Calculated properties

[r2SCAN+rVV10] S3 Sb1 Tl3 (space group R3m) (remark: without LO-TO splitting): highest phonon wavenumber at q = 0 (without LO–TO splitting) = 322 cm-1; vs lab value: highest zone-centre phonon = 326 cm⁻¹ (powder, 77 K, infrared absorption)